RbAuO2 (rubidium gold oxide) (space group Cmcm), 300 K | r²SCAN | lattice thermal conductivity along the a axis within a single 100 nm grain 0.63 W/mK | intragranular κ_lat along the b axis (grain size 100 nm) 1.2 W/mK | lattice thermal conductivity along the c axis within a single 100 nm grain 9.7 W/mK
2H-MoTe2 (space group P63/mmc), +3.6% shear strain between [11-20] and [0001] | LMBJ | theoretical energy gap 0.87 eV; vs lab value: unstrained MoTe2 (2H, P63/mmc): band gap = 1.0 eV
Sr3Ti2O5F4 (space group I4/mmm) | GW (G0W0@r2SCAN) | theoretical energy gap 3.52 eV; vs lab value: band gap = 3.51 eV (powder, 295 K, diffuse reflectance)
SnTe(100)/MgH2(100) interface | r2SCAN+rVV10 | work of separation per unit area 0.45 J/m² | shortest interfacial contact distance 2.14 Å | interface dipole potential -0.02 eV
Na7Ga2P5 (sodium gallium phosphide) (space group P2_1/m) | r²SCAN | main component Vzz of the EFG tensor at Ga 1.58 ×10²¹ V/m² | asymmetry parameter η of the Ga EFG tensor 0.77 | Ga quadrupolar coupling constant CQ (absolute value) 6.52 MHz | highest zero-field quadrupole resonance frequency of the Ga nuclei 3.57 MHz
Y3ScO6 (yttrium scandium oxide) (space group Cmc2_1), p-type transport | r2SCAN with spin–orbit coupling | thermopower at 900 K for a doping level of 1e+18 cm⁻³ 796 μV K⁻¹ | thermopower at 900 K for a doping level of 1e+19 cm⁻³ 597 μV K⁻¹ | thermopower at 900 K for a doping level of 1e+20 cm⁻³ 400 μV K⁻¹ | thermopower at 900 K for a doping level of 1e+21 cm⁻³ 208 μV K⁻¹
amorphous Ge31Sb11S58 (at.%) | r2SCAN+rVV10 (remark: a learned potential made the glass; its conductivities tend to be high) | k_min(300 K) in the Cahill-Pohl model 0.39 W/mK | high-T Cahill-Watson-Pohl minimum thermal conductivity 0.40 W/mK | speed of sound (longitudinal) 2.99 km s⁻¹ | shear wave velocity 1.64 km s⁻¹
Ba-Zn-In compound Ba2Zn6In (space group P-3m1) | r²SCAN | abs. cross section per particle volume (small sphere in water, 400–700 nm) 17 μm²/μm³ | abs. cross section per particle volume (small sphere in water, 700–1350 nm) 4.2 μm²/μm³
ZrTa2C2 (zirconium tantalum carbide) (space group R-3m), (01-15) facet | r²SCAN | work function Φ 4.08 eV
Mg14ZnNiO16 (space group P4/mmm) | r2SCAN+U | B0 171 GPa
HfPd3 contact on GaN(0001) | r2SCAN with HSE06 band edges (remark: this method failed its lab check) | φBn 1.36 eV | φBp 1.79 eV
Sc3V2Si3 (space group P63/mcm) | r²SCAN | Sc 3d PDOS at EF (states/eV/Sc atom) 0.37 | V 3d PDOS at EF (states/eV/V atom) 0.39 | Si 3p PDOS at EF (states/eV/Si atom) 0.072
C4H7ClN2Na2O4S (space group Imma) | r2SCAN+rVV10 | shear modulus 12.1 GPa | modulus of elasticity 31.6 GPa | Poisson ratio (ν) 0.31 | crystal density 1.85 g/cc | B 24.7 GPa | elastic anisotropy index Aᵁ 2.7
HfGe (space group Cmcm) | r²SCAN | Ge quadrupolar coupling constant CQ (absolute value) 30.7 MHz | highest zero-field quadrupole resonance frequency of the Ge nuclei 4.98 MHz
La-In-Ga compound La3In2Ga (space group P-3m1), [11-20] axis strained uniaxially by -0.75% | r2SCAN+D3(BJ) | atomic volume 29.0 Å^3/atom
CaIrBr6 (calcium iridium bromide) (space group C2/m) | r2SCAN+rVV10 | average iridium spin moment with its induced spin polarisation included 1 μB
Ta-Cr-Al compound TaCrAl (space group Amm2) | r²SCAN | Ta 5d PDOS at EF (states/eV/Ta atom) 0.59 | Cr 3d PDOS at EF (states/eV/Cr atom) 0.78 | Al 3p PDOS at EF (states/eV/Al atom) 0.14
HfZrIr (space group Fmmm), (010) surface | r²SCAN | specific surface energy 2.00 J/m²
siliceous ferrierite (SiO2) (space group Immm) | r²SCAN | number of electrons in occupied 3p states per Si atom 0.9 | silicon 3p band centre (filled states only, valence band top at zero) -4.62 eV | number of electrons in occupied 2p states per O atom 5.2 | oxygen 2p band centre (filled states only, valence band top at zero) -2.73 eV
Ba2TiVS6 (barium titanium vanadium sulfide) (space group C2/m) | r²SCAN | heat of formation -1.76 eV per atom
Zr2ON2 (space group C2/m) | HSE | theoretical direct gap Eg^dir 3.15 eV | theoretical SOC-corrected band gap 2.89 eV
C8H14CdO12 (space group P-1) | r2SCAN+rVV10 | main component Vzz of the EFG tensor at Cd 5.52 ×10²¹ V/m² | asymmetry parameter η of the Cd EFG tensor 0.45
GaVMo3S8 (gallium vanadium molybdenum sulfide) (space group R3m) | r²SCAN | heat of formation -0.97 eV per atom
tellurium (space group Pm-3m) | r2SCAN+rVV10 | L* 99 | CIELAB a* (+ red, − green) 0.00 | CIELAB yellow-blue coordinate b* 0.00 | chroma (C*ab) 0.00
Na3MgIr2O6 (sodium magnesium iridium oxide) (space group C2/m) | HSE | magnitude of the largest Ir magnetic moment within atomic spheres 0.30 μB
rhodium orthovanadate (space group Cmcm), 300 K | r²SCAN | lattice thermal conductivity along the a axis within a single 100 nm grain 13 W/mK | intragranular κ_lat along the b axis (grain size 100 nm) 12 W/mK | lattice thermal conductivity along the c axis within a single 100 nm grain 20 W/mK
Ti2MnB2 (space group P4/mbm) | r²SCAN | abs. cross section per particle volume (small sphere in water, 400–700 nm) 9.8 μm²/μm³ | abs. cross section per particle volume (small sphere in water, 700–1350 nm) 4.4 μm²/μm³
stannic pyrophosphate (space group P-1) | r²SCAN | atomic volume 13.6 Å^3/atom; vs lab value: SnP2O7 (Pa-3): volume = 14.04 Å³/atom (diffraction)
Ir2Si on O-terminated diamond(111) | r²SCAN | areal energy density of the interface -2.88 J/m²
Zr2GaC (space group R3m) | HSE | atomic volume 16.9 Å^3/atom
HfPt2SSe5 (space group P3m1) | r2SCAN+D3(BJ) | lowest zone-center optical phonon frequency (negative if imaginary) 21.29 cm⁻¹
SrPd(SeO3)2 (space group C2/c), 600 K | r²SCAN | lattice thermal conductivity κL 1.4 W/mK | lattice thermal conductivity κ_pure of isotopically pure material 1.4 W/mK | κph with boundary scattering for 100 nm grains 1.3 W/mK | thermal diffusivity due to phonons 0.57 mm²/s | heat capacity at constant volume (Cv) 2.41 MJ/(m³ K) | heat-capacity-weighted anharmonic phonon linewidth as a percentage of frequency 5.7